First-principles data

V2W2CN (I-4m2), on the lattice of Ti2W2CN; HSE06; calculated bandgap energy 0.00 eV
YBi<sub>2</sub>Cu<sub>2</sub>O<sub>4</sub>Se<sub>2</sub> (I4/mmm, No. 139); r²SCAN; enthalpy of formation -1.54 eV per atom
Sr<sub>2</sub>HfS<sub>4</sub> (Pbam, No. 55); GW (G₀W₀@r2SCAN); calculated smallest direct gap 2.98 eV; Z(VBM) 0.77; quasi-particle pole strength at the conduction band bottom 0.79; calculated electronic band gap E<sub>g</sub> with SOC included 2.97 eV; calculated min. direct gap (incl. SOC) 2.97 eV
CsInCl<sub>3</sub> (I4/m, No. 87), structure relaxed with r2SCAN+rVV10; DD-r2SCANH with spin-orbit coupling; calculated smallest direct gap 3.68 eV [expt.: optical gap 3.0 eV (charge-ordered distorted double perovskite, 300 K, optical absorbance)]
NaTl<sub>2</sub>SbCl<sub>6</sub> (P2<sub>1</sub>/c, No. 14); r2SCAN with spin–orbit coupling; VB spin splitting 0.00 meV; k-linear spin-splitting coefficient of the valence band 0.00 eV Å; energy separation of the spin-split conduction bands 0.00 meV; spin-splitting coefficient α for conduction electrons 0.00 eV Å
AgTlCoCl4 (I-4), spins up-up-down; GGA-PBEsol; mean nearest-neighbour distance 2.395 Å
ScTiCu<sub>3</sub> (I4mm, No. 107); r²SCAN; compression modulus 122 GPa
La<sub>2</sub>IrPd (Amm2, No. 38); r²SCAN; ε<sub>1</sub> at 633 nm 4.2; imaginary part of the relative permittivity at 633 nm 24
Ba<sub>2</sub>CaCu<sub>2</sub>HgO<sub>6</sub> (Hg1212), for T = 300 K; r²SCAN; lattice thermal conductivity along the a axis within a single 100 nm grain 3.3 W m-1 K-1; grain-interior phonon thermal conductivity parallel to b at 100 nm grain size 3.3 W m-1 K-1; grain-interior phonon thermal conductivity parallel to c at 100 nm grain size 1.2 W m-1 K-1
cubic ZnS, Cl–H defect pair (Cl<sub>S</sub>–H<sub>i</sub>); HSE06 (remark: Cl_S–H_i(+2) is lower with its parts further apart); total magnetic moment in charge state +2 0 Bohr magnetons
La<sub>5</sub>Co<sub>2</sub>Ga (I4/mcm, No. 140); r²SCAN; average volume of lanthanum atoms by Bader partitioning 26.5 Å³; average volume of cobalt atoms by Bader partitioning 24.1 Å³; average volume of gallium atoms by Bader partitioning 33.3 Å³
Ni<sub>4</sub>Zn (I4/m, No. 87); r²SCAN; nickel 3d density of states at the Fermi energy per eV per nickel atom 0.88; zinc 3d density of states at the Fermi energy per eV per zinc atom 0.014